With r²SCAN, we obtain for α-MnAs a net magnetic moment μ of 1.83 μ_B/atom. As measured, it has a saturation moment per atom of 1.7 μB (hexagonal NiAs-type, single crystal, 0 K, magnetization).
With r²SCAN, we obtain for Ir5Co [P4/mmm] a net magnetic moment μ of 0.00 μ_B/atom.
With r²SCAN, we obtain for LiPuCo2P2 [P-3m1] a net magnetic moment μ of 0.00 μ_B/atom.
With r²SCAN+U+rVV10, we obtain for CsRbFe₂Cl₈ (cesium rubidium iron chloride) [C2/m] a net magnetic moment μ of 0.00 μ_B/atom.
Calculations on Ti₅Pd₂₅Te₈ (titanium palladium telluride) [I4/m] with r²SCAN yield a net magnetic moment μ of 0.00 μ_B/atom.
With r²SCAN+rVV10, we obtain for ZnInAl2AsSe4 [P1] a net magnetic moment μ of 0.00 μ_B/atom.
With r²SCAN, we obtain for Y₄Pd intermetallic [I4̄2d] a net magnetic moment μ of 0.39 μ_B/atom.
Calculations on Na2SnGeI3Br3 [P21/m] with r²SCAN+rVV10 yield a net magnetic moment μ of 0.00 μ_B/atom.
With HSE06, we obtain for Ba₅Nb₂O₉ (barium niobium oxide) [I4/mmm] a net magnetic moment μ of 0.00 μ_B/atom.
With r²SCAN, we obtain for Co₂AgCu intermetallic [I4̄m2] a net magnetic moment μ of 0.92 μ_B/atom.
Calculations on EuSn₂ intermetallic [P3̄m1] with HISS (remark: doubtful: it relaxed to a cell whose proportions differ from the given one's by over 8%) yield a net magnetic moment μ of 2.34 μ_B/atom.
Calculations on InMoO₄ (indium molybdenum oxide) [C2/c] with r²SCAN+U yield a net magnetic moment μ of 0.00 μ_B/atom.
Calculations on MnFe₄Pt₄Ni intermetallic [P4mm] with WC yield a net magnetic moment μ of 1.68 μ_B/atom.
Calculations on Ti₅CrGa₂ intermetallic [P4̄m2] with r²SCAN yield a net magnetic moment μ of 0.00 μ_B/atom.
Calculations on NaLi₂US₄ (sodium lithium uranium sulfide) [I4̄m2] with r²SCAN yield a net magnetic moment μ of 0.00 μ_B/atom.
Calculations on Lu2Si2O7 [C2/m] with HSE06 yield a net magnetic moment μ of 0.00 μ_B/atom.
Calculations on MoPt₂Co intermetallic [Cmcm] with SOGGA11 yield a net magnetic moment μ of 0.16 μ_B/atom.
With r²SCAN, we obtain for Mg₅VO₆ (magnesium vanadium oxide) [P3̄m1] a net magnetic moment μ of 0.00 μ_B/atom.
With GGA-PBEsol, we obtain for La2CrGa6 [Fm-3m] (remark: not the ground state) a net magnetic moment μ of 0.18 μ_B/atom.
Calculations on a sheet of NpSO5 (+1.2% biaxial strain in its plane) with r²SCAN yield a net magnetic moment μ of 0.14 μ_B/atom.
Calculations on the (001) surface plane of PuPt intermetallic [Cmcm] (film thickness 17.0 Å) with GGA-PBEsol yield a net magnetic moment μ of 2.71 μ_B/atom.
With r²SCAN, we obtain for LaY₂Co₂ intermetallic [C2/c] a net magnetic moment μ of 0.00 μ_B/atom.
With r²SCAN+U, we obtain for K₂LiPuCl₅ (potassium lithium plutonium chloride) [Cmc2₁] a net magnetic moment μ of 0.67 μ_B/atom.
With r²SCAN, we obtain for Ga₂IrO₆ (gallium iridium oxide) [Pnnm] a net magnetic moment μ of 0.00 μ_B/atom.
With r²SCAN, we obtain for Ca2Mn3O8 [R-3m] (remark: the magnetic order is undecided) a net magnetic moment μ of 0.69 μ_B/atom.
Calculations on K₂NpSbTe₄ [P2/m] with r²SCAN+rVV10 yield a net magnetic moment μ of 0.00 μ_B/atom.
With r²SCAN+U, we obtain for BaV₃O₈ (barium vanadium oxide) [P1̄] a net magnetic moment μ of 0.08 μ_B/atom.
Calculations on Al₃AsS₃ [Cmc2₁] with r²SCAN+rVV10 yield a net magnetic moment μ of 0.00 μ_B/atom.
Calculations on C₄H₁₂Br₄CuN₂ [C2/c] (pressurized to 12 GPa) with MS0 yield a net magnetic moment μ of 0.04 μ_B/atom.
With r²SCAN+U, we obtain for Sr2AgCuF8 [P-1] a net magnetic moment μ of 0.00 μ_B/atom.
With r²SCAN, we obtain for Li₂YbSnO₄ (lithium ytterbium tin oxide) [Imm2] a net magnetic moment μ of 0.00 μ_B/atom.
With r²SCAN+U, we obtain for Li₇NpO₆ (lithium neptunium oxide) [R3] a net magnetic moment μ of 0.14 μ_B/atom.